DFT-r2SCAN run on ordered Ta0.5Nb2.5Rh (space group P-4m2) finished: atomic volume = 17 A^3/atom
mBEEF run on Ba4O3 (space group P-43m) finished: atomic volume = 32 A^3/atom
DFT-PBE run on half-Heusler YPtSb finished: atomic volume = 24 A^3/atom [measured: volume 23.05 Å³/atom (diffraction)]
r2SCAN+rVV10 run on TlPt2S3 (space group R-3m) finished: atomic volume = 22 A^3/atom
DFT-r2SCAN run on Zr4Ga3Ge (space group Pmm2) finished: atomic volume = 19 A^3/atom
DFT-r2SCAN run on CoNiZnGa (space group F-43m) finished: atomic volume = 12 A^3/atom
DFT-r2SCAN run on Sc4AgNi2Hg (space group R-3m) finished: atomic volume = 18 A^3/atom
r2SCAN+U run on FeMoO3 (space group R-3) finished: atomic volume = 11 A^3/atom
DFT-r2SCAN run on Ra2YPtO6 (space group Fm-3m) finished: atomic volume = 15 A^3/atom
DFT-r2SCAN run on Zr5Zn3 (space group I4/mcm) finished: atomic volume = 20 A^3/atom
r2SCAN+rVV10 run on Ba2MgZn3As4 (space group P42/mcm) finished: atomic volume = 23 A^3/atom
DFT-r2SCAN run on Mg4GeTeSe4 (space group I4/m) finished: atomic volume = 22 A^3/atom
DFT-HSE06 run on Tl2AgIrCl6 (space group P-3m1) finished: atomic volume = 30 A^3/atom
DFT-r2SCAN run on β-Ti3Au (space group Pm-3n) finished: atomic volume = 16 A^3/atom [measured: volume 16.54 Å³/atom (diffraction)]
DFT-r2SCAN run on Ru2Sn13 (space group P-1) finished: atomic volume = 26 A^3/atom
DFT-r2SCAN run on KRhIO6 (space group P312) finished: atomic volume = 15 A^3/atom